We ran r2SCAN on Ca<sub>2</sub>CuNPd in P4/mmm and found that its shear modulus is 45.9 GPa, its Young's modulus of elasticity is 116 GPa, its negative ratio of transverse to axial strain is 0.26, its ρ is 4.92 g cm⁻³, its inverse volume compressibility is 79.0 GPa and its A^U is 0.59.
When YbPd2Al3 in P6/mmm is calculated with r2SCAN, the shear modulus is 57.1 GPa, the Young's modulus of elasticity is 147 GPa, the negative ratio of transverse to axial strain is 0.28, the ρ is 7.34 g cm⁻³, the inverse volume compressibility is 112 GPa and the A^U is 0.02.
When ZnGeS2 in P3m1 is calculated with r2SCAN, the shear modulus is 29 GPa and the Young's modulus of elasticity is 74 GPa.
We ran r²SCAN+U on BiMnO<sub>5</sub>V in P-1 and found that its shear modulus is 30 GPa and its Young's modulus of elasticity is 76 GPa.
When CsErS<sub>4</sub>Si in P2<sub>1</sub>2<sub>1</sub>2<sub>1</sub> is calculated with r²SCAN+rVV10, the shear modulus is 15.5 GPa, the Young's modulus of elasticity is 39.7 GPa, the negative ratio of transverse to axial strain is 0.28, the ρ is 4.16 g cm⁻³, the inverse volume compressibility is 29.1 GPa and the A^U is 1.5. In the lab, CsErS4Si (orthorhombic) shows a density of 4.085 g/cm³ (from X-ray cell).
When α-BaCr<sub>2</sub>O<sub>7</sub> is calculated with r2SCAN, the shear modulus is 14.7 GPa, the Young's modulus of elasticity is 37.8 GPa, the negative ratio of transverse to axial strain is 0.28, the ρ is 3.66 g cm⁻³, the inverse volume compressibility is 27.7 GPa and the A^U is 0.64.
We ran r²SCAN+U on AgCrF<sub>2</sub>O<sub>2</sub> in P2<sub>1</sub>/m and found that its shear modulus is 22.6 GPa, its Young's modulus of elasticity is 61.7 GPa, its negative ratio of transverse to axial strain is 0.36, its ρ is 5.11 g cm⁻³, its inverse volume compressibility is 70.5 GPa and its A^U is 2.1.
We ran r2SCAN on CuGeSi<sub>2</sub>Sr<sub>2</sub> in Fmmm and found that its shear modulus is 51 GPa and its Young's modulus of elasticity is 122 GPa.
When La3Ga14Pb2 in I4/mmm is calculated with r2SCAN, the shear modulus is 18 GPa and the Young's modulus of elasticity is 47 GPa.
We ran r2SCAN on PdSc<sub>4</sub>Zn<sub>3</sub> in P4/mmm and found that its shear modulus is 47.5 GPa, its Young's modulus of elasticity is 121 GPa, its negative ratio of transverse to axial strain is 0.28, its ρ is 5.47 g cm⁻³, its inverse volume compressibility is 90.1 GPa and its A^U is 0.77.
When C<sub>6</sub>Ni<sub>60</sub>Y<sub>11</sub> in Im-3m is calculated with r2SCAN, the shear modulus is 56 GPa and the Young's modulus of elasticity is 151 GPa.
When InPt<sub>4</sub>Si<sub>3</sub>Y<sub>2</sub> in P-4m2 is calculated with r2SCAN, the shear modulus is 36.2 GPa, the Young's modulus of elasticity is 101 GPa, the negative ratio of transverse to axial strain is 0.39, the ρ is 10.6 g cm⁻³, the inverse volume compressibility is 148 GPa and the A^U is 1.4.
When Cu<sub>6</sub>NbTaTe<sub>8</sub> in P-4m2 is calculated with r²SCAN+rVV10, the shear modulus is 25 GPa and the Young's modulus of elasticity is 62 GPa.
When B<sub>4</sub>MgO<sub>7</sub> in Cmcm is calculated with r²SCAN+rVV10, the shear modulus is 138 GPa and the Young's modulus of elasticity is 344 GPa.
When ErY3Cu4Ge4 in Pm is calculated with r²SCAN+rVV10, the shear modulus is 53 GPa and the Young's modulus of elasticity is 134 GPa.
We ran r2SCAN on Ti3SiN2 in P63/mmc and found that its shear modulus is 138 GPa, its Young's modulus of elasticity is 342 GPa, its negative ratio of transverse to axial strain is 0.24, its ρ is 4.89 g cm⁻³, its inverse volume compressibility is 219 GPa and its A^U is 0.17.
We ran r2SCAN on Co3Pt4Cu in P4/mmm and found that its shear modulus is 91.5 GPa, its Young's modulus of elasticity is 242 GPa, its negative ratio of transverse to axial strain is 0.32, its ρ is 15.8 g cm⁻³, its inverse volume compressibility is 224 GPa and its A^U is 1.4.
We ran r²SCAN+rVV10 on C12H12Cl2CoN2 in P-1 and found that its shear modulus is 4.8 GPa, its Young's modulus of elasticity is 13.0 GPa, its negative ratio of transverse to axial strain is 0.36, its ρ is 1.68 g cm⁻³, its inverse volume compressibility is 14.3 GPa and its A^U is 2.4.
We ran r2SCAN on SSeZn<sub>2</sub> in P-4m2 and found that its shear modulus is 33 GPa and its Young's modulus of elasticity is 85 GPa.
We ran r2SCAN on Al<sub>2</sub>GeLaPd in I4mm and found that its shear modulus is 53.6 GPa, its Young's modulus of elasticity is 135 GPa, its negative ratio of transverse to axial strain is 0.26, its ρ is 6.18 g cm⁻³, its inverse volume compressibility is 95.0 GPa and its A^U is 0.12.
We ran r2SCAN on B20 MnSi in P2<sub>1</sub>3 and found that its shear modulus is 106 GPa and its Young's modulus of elasticity is 268 GPa.
When Sc<sub>2</sub>Se<sub>4</sub>Zr in C2/m is calculated with r2SCAN, the shear modulus is 38.0 GPa, the Young's modulus of elasticity is 96.0 GPa, the negative ratio of transverse to axial strain is 0.26, the ρ is 5.05 g cm⁻³, the inverse volume compressibility is 66.3 GPa and the A^U is 0.54.
When CrNbO<sub>4</sub> in C2/m is calculated with r²SCAN+U, the shear modulus is 73 GPa and the Young's modulus of elasticity is 192 GPa. When CrNbO4 (alloy, P42/mnm) is measured, the shear modulus is 100 GPa and the Young's modulus is 253 GPa.
We ran r²SCAN+U on Fe<sub>2</sub>NbO<sub>24</sub>P<sub>6</sub>Ti<sub>3</sub> in P1 and found that its shear modulus is 39.9 GPa, its Young's modulus of elasticity is 109 GPa, its negative ratio of transverse to axial strain is 0.37, its ρ is 3.37 g cm⁻³, its inverse volume compressibility is 135 GPa and its A^U is 1.6.
When Pd<sub>2</sub>PtSe<sub>6</sub> in C2/m is calculated with r²SCAN+rVV10, the shear modulus is 17.3 GPa, the Young's modulus of elasticity is 44.9 GPa, the negative ratio of transverse to axial strain is 0.30, the ρ is 7.29 g cm⁻³, the inverse volume compressibility is 25.8 GPa and the A^U is 6.3.
We ran r2SCAN on Heusler Fe<sub>2</sub>MnSi and found that its shear modulus is 138 GPa, its Young's modulus of elasticity is 344 GPa, its negative ratio of transverse to axial strain is 0.24, its ρ is 7.49 g cm⁻³, its inverse volume compressibility is 223 GPa and its A^U is 0.74.
When CdO in P6<sub>3</sub>mc is calculated with r2SCAN, the shear modulus is 16.3 GPa, the Young's modulus of elasticity is 46.5 GPa, the negative ratio of transverse to axial strain is 0.43, the ρ is 6.54 g cm⁻³, the inverse volume compressibility is 107 GPa and the A^U is 0.14. Measurements on CdO (halite, Fm-3m) find a bulk modulus of 148 GPa (static compression). Measurements on CdO (rock salt, Fm-3m) find a density of 8.2386 g/cm³ (300 K, X-ray density).
We ran r²SCAN+rVV10 on WMo3Te2Se6 in P-6m2 and found that its shear modulus is 34.4 GPa, its Young's modulus of elasticity is 83.3 GPa, its negative ratio of transverse to axial strain is 0.21, its ρ is 7.62 g cm⁻³, its inverse volume compressibility is 37.6 GPa and its A^U is 3.5.
When pseudobrookite Ga<sub>2</sub>O<sub>5</sub>Ti is calculated with r2SCAN, the shear modulus is 72.5 GPa, the Young's modulus of elasticity is 193 GPa, the negative ratio of transverse to axial strain is 0.33, the ρ is 5.00 g cm⁻³, the inverse volume compressibility is 181 GPa and the A^U is 0.69.
When Co<sub>2</sub>GaGe in P-6m2 is calculated with r2SCAN, the shear modulus is 88 GPa and the Young's modulus of elasticity is 223 GPa.
When BaPtSn<sub>2</sub>Zn in P4/nmm is calculated with r2SCAN, the shear modulus is 29.3 GPa, the Young's modulus of elasticity is 76.9 GPa, the negative ratio of transverse to axial strain is 0.31, the ρ is 8.49 g cm⁻³, the inverse volume compressibility is 68.4 GPa and the A^U is 0.15.
When Al2SeS2 in I41md is calculated with r²SCAN+rVV10, the shear modulus is 23.2 GPa, the Young's modulus of elasticity is 56.7 GPa, the negative ratio of transverse to axial strain is 0.22, the ρ is 2.72 g cm⁻³, the inverse volume compressibility is 33.4 GPa and the A^U is 0.57.